r2SCAN run on Ti2NbRu3 in No. 123 finished: lattice constant a = 3.072 Å, lattice constant c = 18.88 Å
PBEsol run on Ba2Rh2Zn in No. 166 finished: lattice constant a = 4.427 Å, density = 5.667 g/cm³, shortest distance from Rh to its first shell of neighbours = 2.589 Å
r2SCAN run on HfTi3Se8 in No. 12, ε_biax = +1.5% in the (001) plane finished: lattice constant a = 11.76 Å, lattice constant b = 7.376 Å, lattice constant c = 6.407 Å, density = 5.699 g/cm³, mean distance to the nearest neighbour = 2.532 Å, shortest distance from Se to its first shell of neighbours = 2.521 Å
r2SCAN run on Fe7Co5PtNi in No. 99 finished: lattice constant a = 2.827 Å, lattice constant c = 20.61 Å, density = 9.467 g/cm³, mean distance to the nearest neighbour = 2.465 Å, shortest distance from Co to its first shell of neighbours = 2.436 Å, longest distance from Co to its first shell of neighbours = 2.862 Å
r2SCAN run on L21 HfCu2Al finished: lattice constant a = 6.160 Å; vs lab value: a = 6.172 Å
optB88-vdW run on ZnAl2O4 spinel in Fd-3m finished: lattice constant a = 8.144 Å; vs lab value: a = 8.1 Å (H1_1 (spinel type), diffraction)
r2SCAN run on AlSnS2 in No. 166 finished: lattice constant a = 3.474 Å, lattice constant c = 24.30 Å, density = 4.114 g/cm³, mean distance to the nearest neighbour = 2.481 Å
r2SCAN run on MgGe2O5 in C2/c finished: lattice constant a = 7.168 Å, lattice constant b = 8.182 Å, lattice constant c = 6.975 Å
r²SCANh run on pyrite-type MnS2 finished: lattice constant a = 6.088 Å; vs lab value: a = 6.1 Å (cubic)
PBE0 run on NaB15 in No. 74 finished: lattice constant a = 5.827 Å, lattice constant b = 10.244 Å, lattice constant c = 8.389 Å; vs lab value: a = 5.847, b = 10.298, c = 8.415 Å (diffraction, on the paper's own axes)
r2SCAN run on V5Pd in No. 12 finished: lattice constant a = 4.376 Å, lattice constant b = 12.27 Å, lattice constant c = 3.002 Å
r2SCAN run on V2CrMo3Mn6 in No. 107 finished: lattice constant a = 4.061 Å, lattice constant c = 17.88 Å, density = 8.690 g/cm³, mean distance to the nearest neighbour = 2.470 Å, shortest distance from Mn to its first shell of neighbours = 2.427 Å, longest distance from Mn to its first shell of neighbours = 2.872 Å